First-principles data

According to r²SCAN, tetragonal Cs2Rb4O(107) (I4/mmm) has a surface energy σ of 0.09 J m-2.
At the r²SCAN level, cubic Cu5Zn8 (I-43m) shows an average atomic basin volume of copper from Bader analysis of 12.7 Å³ and an average atomic basin volume of zinc from Bader analysis of 12.9 Å³.
According to PET-OMat-S (machine-learned potential), Sc2HfN (Immm) (+2.4% biaxial strain in the (001) plane) has a volume per atom of 18.6 Å³/atom.
According to r2SCAN+rVV10, rhombohedral In6SnCl8 (R-3) has a formation energy relative to the convex hull of 76 meV per atom, a cohesive energy Ec of 2.99 eV per atom, a density of 3.87 g/cm^3 and a formation energy per atom including spin-orbit coupling of -0.991 eV per atom.
According to r²SCAN, tetragonal Sc5CN4 (I4/m) has a volume per atom of 11.6 Å³/atom.
At the HSE06 level, monoclinic BaCaCrF7(010) (P2/c) (terminated by half a plane of F over 2 F, from the bulk band edges) shows a CBM depth below vacuum of 2.65 eV.
At the r²SCAN level, tetragonal Ta4CoNi (I422) shows a L* value of 81, a CIE a* of 0.00, a CIELAB yellow-blue coordinate b* of 3 and a C* of 3.
At the r2SCAN+rVV10 level, P63/mmc Zr(0001) on P-3m1 Ba5Nb4O15(0001) shows a closest atomic contact across the interface of 2.19 angstrom and an interface dipole potential step ΔV of 1.99 eV.
At the rev-vdW-DF2 level, α-Ti (P63/mmc) shows a DOS within ~0.4 eV of EF of 1.380 states/eV per atom.
At the r²SCAN level, tetragonal Ir5Sn7(211) (I4mm) (terminated by Sn over IrSn2) shows a work function φ of 4.57 eV.
At the r²SCAN level, monoclinic Ti6Ga5Al (C2/m) shows a real part ε1 of the complex permittivity for 633 nm light of 2.5 and an imaginary part of the relative permittivity at 633 nm of 17.
According to PET-MAD-S 1.6 (machine-learned potential), tetragonal AuCu2SbS4 (I-42m) (-1% strain applied along the [001] axis) has a lowest zone-center optical phonon frequency (negative if imaginary) of -33.02 cm⁻¹.
At the r2SCAN+rVV10 shifted to the HSE06 gap level, triclinic K2SrAsS4 (P1) shows a calculated blueshift of the absorption onset from the bandgap of 0.06 eV, a direct absorption onset at α = 10 μm⁻¹ of 3.64 eV, an α at 589 nm (direct transitions only) of 0.00 per μm and an ideal solar cell efficiency for a 0.5 μm thick absorber with direct absorption only of 8.5 %.
At the HSE06+D3 level, monoclinic C5H5FBrN (P2_1/m) (pressurized to 6 GPa) shows a unit cell dimension a of 6.229 angstrom, a lattice parameter b of 5.406 angstrom, a lattice parameter c of 7.429 angstrom, a density of 2.413 g/cm^3, a mean nearest-neighbor separation of 1.185 angstrom and a min. N–1NN distance of 1.056 angstrom.
According to PBEsol, Hg2Zn3S4Se (R3m) has a calculated bandgap energy of 0.00 eV.
When EuPO4 (P21/c) is measured, b = 6.864 Å (powder X-ray diffraction, on the paper's own axes). According to optB86b-vdW, monoclinic europium orthophosphate (P2_1/c) has a unit cell dimension a of 6.393 angstrom, a lattice parameter b of 6.932 angstrom, a lattice parameter c of 8.085 angstrom and a beta of 126.36 deg.
At the r²SCAN level, triclinic NaFeClBr3 (P1) (remark: doubtful: it includes the strain energy of another functional's geometry) shows a formation enthalpy of -1.23 eV per atom.
As measured, unstrained Nb (Im-3m) has a band gap of 0 eV (a metal, no gap). According to r2SCAN+rVV10, bcc columbium (ε_biax = -0.8% in the (110) plane) has a calculated bandgap energy of 0.00 eV.
According to r2SCAN+U+rVV10, orthorhombic TlMnBr3 (Pnma) has a mean Bader charge on thallium atoms of 0.70 e, a mean Bader charge on manganese atoms of 1.35 e and a mean Bader charge on bromine atoms of -0.68 e.
According to r2SCAN+rVV10, cubic HoRh(100) on an orthorhombic SiB3(010) substrate (remark: this method failed a lab check: work of separation) has a separation work of 3.92 J m-2.
According to HSE06, cubic Tm2(CO3)3 (I2_13) (remark: 4f levels left out) has a calculated bandgap energy of 7.87 eV.
At the MACE-MPA-0 (machine-learned potential) level, hexagonal Ni3InSn2 (P6/mmm) shows a volume per atom of 17.5 Å³/atom.
According to r2SCAN+rVV10, hexagonal TlMo3Se3 (P6_3/m) has a g(EF) of 0.016 per eV per atom.
At the r²SCAN level, monoclinic Y(IO3)3 (P2_1/c) shows a calculated slope of the minimum direct gap vs. ln(V/V0) of 4.08 eV and a hydrostatic bulk modulus of 25.8 GPa.